First-principles data

Compound & Space group & System & Method & Remark & Result & observed \\
\hline
hexagonal YbBeSi & P6_3/mmc & - & DFT (r2SCAN) & - & density 6.63 g/cm³; cohesive energy 4.02 eV/atom; states at Fermi level 1.44 per eV per atom & - \\
trigonal BaAlGeH & P3m1 & under an applied pressure of 8 GPa & DFT (PBEsol) & - & lowest optical phonon at the zone centre (negative if imaginary) 128.9 cm⁻¹ & - \\
tetragonal ordered GaP0.5Sb0.5 & I-42d & - & hybrid DFT (HSE06) & - & calculated smallest direct gap 1.733 eV & - \\
Zr3I2Br4 & Cm & temperature: 300, doping: 20 & a relaxation time of 10 fs in r²SCAN with spin-orbit coupling & - & peak power factor with electrons at 300 K for 10 fs 17.4 μW/(cm K²); peak power factor with holes at 300 K for 10 fs 9.6 μW/(cm K²) & - \\
alpha-zirconium nitride iodide & Pmmn & atomically thin sheet, number of layers: 1 & CHGNet 0.3.0+D3(BJ) (machine-learned potential) & - & cleavage energy 0.3 J/m² & - \\
B3 zinc monoxide & - & - & DFT (PBE) & - & calculated smallest direct gap 0.631 eV & band gap = 3.27 eV (zinc blende) \\
tetragonal NaAl5Ge & P4/nmm & wavelength: 633, thickness: 10 & r²SCAN+rVV10 & - & yellowness b* -4; chroma C* 4; share of sunlight that a flat surface absorbs 25 %; transmittance of daylight through a film 10 nm thick 7 %; width of the hyperbolic range of photon energy 1.09 eV; contrast of the reflectance between polarisations at 633 nm 8 points & - \\
orthorhombic PaBeC & Cmcm & - & DFT (r2SCAN) & - & volume 14 Å³ per atom & - \\
rhombohedral ordered Sc0.5Ga0.5N & R-3m & - & DFT (PBEsol) & - & density 5.762 g/cm³; mean distance to the nearest neighbour 2.163 Å; lattice constant a 3.090 Å; lattice constant c 29.83 Å; mean distance from the Ga site to its 6 nearest neighbours 2.148 Å & - \\
rhombohedral La3AlC & R3m & - & DFT (r2SCAN) & - & volume 28 Å³ per atom & - \\
NaNO2 & Imm2 & -0.5% biaxial strain in the (010) plane & DFT (PBEsol) & without LO-TO splitting & highest zone-center phonon frequency 1344 cm⁻¹ & unstrained NaNO2 (Imm2): highest zone-centre phonon = 1327 cm⁻¹ (powder, Raman) \\
rhombohedral gadolinium oxide fluoride & - & gap: HSE06, wavelength: 589, thickness: 500 & r²SCAN with independent particles and HSE06's gap, where absorption reaches 1 per μm & - & photon energy at which absorption reaches 1 per μm 6.39 eV & - \\
tetragonal arsenic & I4/mmm & - & DFT (PBE) & - & volume 22 Å³ per atom & As (R-3m): volume = 21.33 Å³/atom (78 K, diffraction) \\
rhombohedral BiCuTe2 & R-3m & - & hybrid DFT (HSE06) & - & formation energy -0.1 eV per atom & BiCuTe2 (phase not stated): formation enthalpy = -61.3 kJ/mol, or -0.159 eV/atom (298 K, EMF) \\
Ga4GeSiTe2 & I-4 & - & r²SCAN with spin-orbit coupling & - & split-off energy of the valence edge in r2SCAN 0.475 eV; spin splitting at the valence edge in r2SCAN 0.000 meV; Rashba coefficient of the valence edge in r2SCAN 0.07 eV Å; spin splitting at the conduction edge in r2SCAN 1 meV; Rashba coefficient of the conduction edge in r2SCAN 0.11 eV Å & - \\
InGaSSe & R3m & sheet, 3 layers & PBE+D3 & - & cleavage energy 0.3 J/m² & - \\
orthorhombic PtNiGe & Pmmn & Cu-for-Ni substitution, Cu doping level: 8.33% & DFT (PBEsol) & - & lattice constant a 2.799 Å; lattice constant b 3.707 Å; lattice constant c 7.936 Å; mean distance from the doped site to its 13 nearest neighbours 2.659 Å; change in volume per atom 0.395 % & - \\
MgTlSb & P4/nmm & - & r²SCAN+rVV10 & - & density 6.68 g/cm³; energy above competing phases 16 meV/atom; cohesive energy 2.61 eV/atom & - \\
tetragonal SrIr2Si2 & I4/mmm & - & r²SCAN+rVV10 & - & width of the hyperbolic range of photon energy 0.00 eV; chroma C* 10; lightness L* 71; redness a* -4; yellowness b* 9; least plasma energy over polarisations 3.78 eV & - \\
hexagonal LiZr5Sn3 & P6_3/mcm & - & DFT (r2SCAN) & - & net magnetic moment 0.0 μB per atom & - \\
dolomite (CaMgC2O6) & - & - & DFT (PBEsol) & without LO-TO splitting & highest zone-center phonon frequency 1441 cm⁻¹ & highest zone-centre phonon = 1441 cm⁻¹ (295 K, Raman) \\
tetragonal MoO2F & P4/mmm & - & r²SCAN+rVV10 & - & largest atomic moment 0.47 μB; magnetisation 0.00 T; size of the spin polarisation at Fermi level 0.0 %; lead of parallel spins over the best other order -11.6 meV per magnetic atom & - \\
KNa7Be4I16 & Pm & gap: HSE06, wavelength: 589, thickness: 500 & r²SCAN+rVV10 with independent particles and HSE06's gap, at long wavelengths & - & long-wave refractive index by independent particles 1.86; long-wave birefringence by independent particles 0.010 & - \\
tetragonal InBN2 & P-4m2 & biaxial ε_∥ = -1%, (001) plane & DFT (PBE) & - & energy relative to the unstrained cell 2.227 meV/atom; mean in-plane stress, positive in tension -3.536 GPa & - \\
orthorhombic ordered W0.5Mo0.5Se2 & Pmma & atomically thin sheet, 2-layer slab & rVV10 & - & cleavage energy 0.5 J/m² & - \\
rhombohedral NaCo2CrS4 & R-3m & - & DFT (r2SCAN) & - & volume 18 Å³ per atom & - \\
trigonal TiMnAs2 & P-3m1 & - & DFT (r2SCAN) & - & net magnetic moment 1.1 μB per atom & - \\
monoclinic Na2CoO3 & Cc & - & DFT (r2SCAN) & - & volume 11 Å³ per atom & - \\
cubic OsRhAl2 & Fm-3m & - & DFT (r2SCAN) & - & phonon-limited resistivity at 300 K along the best direction in r2SCAN 2.56 μΩ cm; ratio of the highest to the lowest resistivity by direction in r2SCAN 1; phonon-limited resistivity at 77 K by Ziman's formula in r2SCAN 0.31 μΩ cm; rise of the phonon-limited resistivity with temperature at 300 K in r2SCAN 0.39 % per K; Drude lifetime of the electrons at 300 K in r2SCAN 40.0 fs; plasma energy in r2SCAN 6.92 eV & - \\
orthorhombic lithium iodide & Cmcm & in the InI lattice & DFT (r2SCAN) & - & calculated smallest direct gap 3.623 eV & unstrained LiI (Fm-3m): optical gap = 5.94 eV (lowest exciton peak) \\
NaZnGe & P4/nmm & - & DFT (r2SCAN) & doubtful & density of states within about 0.2 eV of the Fermi level 0.284 states/eV per atom & - \\
rhombohedral CdNiO2 & R-3m & - & r²SCAN+U, averaged at 300 K & - & mean hole mass 1.94 mₑ & - \\